At the r²SCAN+U+rVV10 level, Mn2AuI8 (C2/m) shows a calculated bandgap of 0.00 eV.
According to HSE, MgBeTe2 (I-42d, no. 122) has a calculated bandgap of 2.87 eV.
At the r²SCAN level, CdSnAsP (Cc, no. 9) shows a calculated bandgap of 0.33 eV.
According to HSE, La5NiI5 (C2/m, no. 12) has a calculated bandgap of 0.00 eV.
According to r²SCAN, AuAg3 (I4/mmm, no. 139) (-2% biaxial strain parallel to (001)) has a calculated bandgap of 0.00 eV.
At the r²SCANh level, Ba2YInSe5 (Cmc21, no. 36) shows a calculated bandgap of 2.20 eV. As measured, it has a band gap of 2.31 eV (powder, diffuse reflectance).
At the HSE level, SrCa(SO4)2 (Pmmn) shows a calculated bandgap of 7.80 eV.
At the GGA-PBEsol level, LaHf2Ga2 (I4/mmm, no. 139) shows a calculated bandgap of 0.00 eV.
According to r²SCAN, CsThRu4As4 (P4/mmm, no. 123) has a calculated bandgap of 0.00 eV.
At the HSE level, K2ScUTe4 (P2/m, no. 10) shows a calculated bandgap of 1.08 eV.
At the HSE level, Ba4CaHf3O12 (Im-3m) shows a calculated bandgap of 0.00 eV.
At the HSE level, Li3CeSb2 (P-3m1, no. 164) (+2.4% [11-20]/[1-100] shear strain) shows a calculated bandgap of 0.24 eV.
At the HSE level, Ba2CrH6 (Fm-3m, no. 225) shows a calculated bandgap of 0.00 eV.
At the r²SCAN level, Y3Ga5HfO14 (P321, no. 150) shows a calculated bandgap of 4.45 eV.
According to HSE, TiVF6 (Fm-3m, no. 225) has a calculated bandgap of 1.36 eV.
At the BEEF-vdW level, BN (Fmm2, no. 42) (+5.4% [001]/[010] shear strain) (remark: doubtful: it relaxed to a cell whose proportions differ from the given one's by over 8%) shows a calculated bandgap of 4.16 eV. Experimentally, unstrained BN (phase not stated) has a band gap of 6.4 eV (300 K, indirect).